Simulation summary

r²SCAN+rVV10 predicts that Ni3Bi2Te2 in C2/m has a plasma frequency of 3.22 eV, a rms Fermi velocity of 3.94 ×10⁵ m/s, a resistivity times mean free path of 19.7 ×10⁻¹⁶ Ω m², a lowest plasma frequency of 3.13 eV, a highest plasma frequency of 3.29 eV and a resistivity times mean free path along best axis of 18.3 ×10⁻¹⁶ Ω m².
r²SCAN-L gives TiRuRhSn in #216 a formation energy of -0.56 eV per atom.
r²SCAN+U predicts that WCoZn2O6 in R3 has a largest spin moment within a sphere of 2.60 μB.
r²SCAN+DMFT at 600 K with U = 5.6 eV and a fixed double counting predicts that La2Fe3Ga14 in I4mm (u: 5.6, double counting: fixed, bands: r2scan, kelvin: 600) has a magnetic ions' share of the states at the poorer edge of the gap by DMFT, taken as 0 if there is no gap or a wide band sets it of 0.00 %.
an estimate of Ce³⁺'s light (r²SCAN+U ΔSCF and a learned potential's force constants) gives Lu6Ge4O17 in P2/c an estimated Stokes shift of Ce³⁺ of 0.61 eV and an estimated width of each of Ce³⁺'s two emission bands at 300 K of 329 meV.
r²SCAN+rVV10 shifted to the HSE06 gap gives VC10N2H8F3 in I222 a computed onset above band gap of 0.01 eV, an onset of direct absorption at 10 per μm of 3.24 eV, a direct absorption at 589 nm of 0.00 per μm and an efficiency of an ideal solar cell 0.5 μm thick by direct absorption of 6.2 %.
HSE06 gives Ta$_{2}$ReMn in #51 a density of states within about 0.4 eV of the Fermi level of 0.200 states/eV per atom, a shear modulus (Hill average) of 158.9 GPa, a Young's modulus (Hill average) of 400.1 GPa, a highest zone-centre vibration of the computed cell of 302.5 cm⁻¹, a Poisson's ratio (Hill average) of 0.259 and a longitudinal speed of sound in a polycrystal of 5.451 km/s.
r2SCAN predicts that Ti$_{8}$CoGa$_{2}$ in #71 has an electrons per atom (filled shells, Ti 3d) of 2.9, a band centre from the Fermi level (filled shells, Ti 3d) of -1.47 eV, an electrons per atom (filled shells, Co 3d) of 7.8, a band centre from the Fermi level (filled shells, Co 3d) of -2.64 eV, an electrons per atom (filled shells, Ga 4s) of 1.2 and a band centre from the Fermi level (filled shells, Ga 4s) of -6.97 eV.
PET-OMat-S (machine-learned potential) predicts that Ti$_{2}$FeCoAl$_{8}$ in #139 has a formation energy of -0.33 eV per atom.
r²SCAN+rVV10 with HSE06 band edges predicts that a missing Se atom (V$_\text{Se}$) in W$_{7}$MoSe$_{16}$ in #187 (site 6n at 0.5 0.5 0.37, in the growth that favours it most) has a formation energy with Fermi level in mid gap of 2.12 eV.
r2SCAN predicts that KNa3Al4Si4O16 in P63 has an energy above hull of 0.0 meV/atom, a cohesive energy of 5.94 eV/atom and a density of 2.69 g/cm³. Measurements on KNa3Al4Si4O16 (P63) find a density of 2.6 g/cm³ (nepheline).
r²SCAN with HSE06 band edges gives a missing Zn atom (V$_\text{Zn}$) in Zn$_{4}$BeS$_{5}$ in #119 (site 4e at 0 0 0.2) (remark: further charges may be stable) a transition level above valence band (+3/+2) of 0.03 eV, a transition level below conduction band (+3/+2) of 3.72 eV, a transition level above valence band (-1/-2) of 1.24 eV and a transition level below conduction band (-1/-2) of 2.51 eV.
r2SCAN gives Na$_{3}$PuO$_{4}$(O$_{2}$) in #14 a hole mass (along a) of 1.6 m_e, a hole mass (normal to the ab plane) of 7.2 m_e and a hole mass (along b) of 7.9 m_e.
r2SCAN predicts that Sr$_{2}$LaMg$_{9}$(0001) surface in #166 (a half layer of Mg termination above Sr) has a surface energy of 0.69 J/m².
r2SCAN predicts that Nb2IrAl3 in P63/mmc has a shear modulus of 108 GPa, a Young's modulus of 271 GPa, a Poisson ratio of 0.26, a density of 8.22 g/cm³, a hydrostatic bulk modulus of 186 GPa and a universal anisotropy index of 0.04.
HSE06 with spin–orbit coupling gives holes in BaMg$_{2}$Pb$_{2}$ in #129 a Seebeck coefficient at 900 K (doping 1e+18 per cm³) of -45 μV/K, a Seebeck coefficient at 900 K (doping 1e+19 per cm³) of -45 μV/K, a Seebeck coefficient at 900 K (doping 1e+20 per cm³) of -48 μV/K and a Seebeck coefficient at 900 K (doping 1e+21 per cm³) of -58 μV/K.
r2SCAN predicts that V$_{3}$Mn$_{8}$Ga in #156 has an electrons per atom (filled shells, V 3d) of 3.9, a band centre from the Fermi level (filled shells, V 3d) of -1.74 eV, an electrons per atom (filled shells, Mn 3d) of 5.8, a band centre from the Fermi level (filled shells, Mn 3d) of -2.57 eV, an electrons per atom (filled shells, Ga 4s) of 1.3 and a band centre from the Fermi level (filled shells, Ga 4s) of -7.27 eV.
r2SCAN predicts that ScNbAl$_{4}$ in #216 has a mean Bader basin volume (Sc) of 11.6 Å³, a mean Bader basin volume (Nb) of 21.0 Å³ and a mean Bader basin volume (Al) of 16.9 Å³.
r2SCAN predicts that PbTcO$_{4}$Cl in #31 has an energy above hull of 0.0 meV/atom, a cohesive energy of 4.61 eV/atom, a density of 5.55 g/cm³ and a formation energy with spin-orbit coupling of -1.457 eV/atom.
r²SCAN+rVV10 predicts that Sm$_{3}$Au$_{3}$Sb$_{4}$ in #220 has an electrons per atom (filled shells, Sb 5p) of 3.7 and a band centre from the valence band top (filled shells, Sb 5p) of -2.57 eV.
r2SCAN predicts that BaSeF$_{6}$ in #166 has a r2SCAN gap without the coupling of 4.22 eV.
r²SCAN with HSE06 band edges predicts that a missing In atom (V$_\text{In}$) in InSbO$_{4}$ in #14 has an emission width at 300 K (hole capture at charge -1) of 0.47 eV.
PBEsol+DMFT predicts that HfZrCoNi in #38 (-1% biaxial strain in the (001) plane) has a largest lasting moment of a d shell in the paramagnet of 0.101 μB, a largest instantaneous moment of a d shell of 1.426 μB and a mass enhancement of the quasiparticles of 1.117.
r2SCAN predicts that La$_{3}$FeGa$_{3}$Ge$_{2}$ in #189 has a field gradient Vzz (Ga) of -8.51 ×10²¹ V/m², a field gradient's asymmetry (Ga) of 0.09, a quadrupole coupling size (Ga) of 35.2 MHz, a highest NQR line (Ga) of 17.6 MHz, a field gradient Vzz (Ge) of -13.5 ×10²¹ V/m² and a field gradient's asymmetry (Ge) of 0.09.
r2SCAN predicts that CoHC5O4 in C2/m has a Curie temperature of 15 K, a mean field temperature of 33 K, a Curie Weiss temperature of 33 K and a magnon bandwidth of 8.7 meV.
r2SCAN gives LaTiPd$_{6}$ in #123 a states at the Fermi level per eV per atom of its element (La 5d) of 0.22, a states at the Fermi level per eV per atom of its element (La 4f) of 0.031, a states at the Fermi level per eV per atom of its element (Ti 3d) of 0.72 and a states at the Fermi level per eV per atom of its element (Pd 4d) of 0.045.
r²SCAN+rVV10 predicts that TaNi$_{2}$Te$_{3}$ in #11 has a magnetic moment of 0.00 μB per atom.
r²SCAN with HSE06 band edges gives Zn-site Al (Al$_\text{Zn}$) in 4H-ZnS in #186 (site 2a at 0 0 0) a transition level above valence band (+1/0) of 3.37 eV and a transition level below conduction band (+1/0) of 0.04 eV. In the lab, ZnS (phase not stated) shows a defect level below the conduction band of 100 meV (for Al, donor) and a defect level below the conduction band of 74 meV (for Al, donor, cation site).
HSE06 predicts that Ca$_{2}$CuO$_{2}$Cl$_{2}$ in #139 has an electronic permittivity of 3.74, a refractive index of 1.93, a birefringence of 0.117, a reflectance below the gap of 0.101 and an electronic polarisability of 12.9 Å³ per formula unit.
r²SCAN with spin–orbit coupling predicts that LaTa$_{2}$Fe$_{9}$ in #166 has an orbital moments (spins along c, Ta) of -0.046 μB and an orbital moments (spins along a, Ta) of -0.046 μB.
r2SCAN gives Y$_{2}$MgRu$_{3}$ in #194 a colour CIELAB (L*) of 82, a colour CIELAB (a*) of 0.00, a colour CIELAB (b*) of 0.00 and a colour CIELAB (C*) of 0.00.
r2SCAN predicts that Sc$_{2}$MgPd$_{3}$ in #123 (remark: metallic, and in good metals electrons carry most of the heat) has an electronic thermal conductivity by Wiedemann Franz at 300 K of 66 W/(m K), a bulk over shear modulus of 2.92, a longitudinal sound speed of 4.84 km/s, a transverse sound speed of 2.35 km/s, a mean sound speed of 2.64 km/s, a Debye temperature of 304 K and a minimum lattice thermal conductivity of 0.79 W/(m K).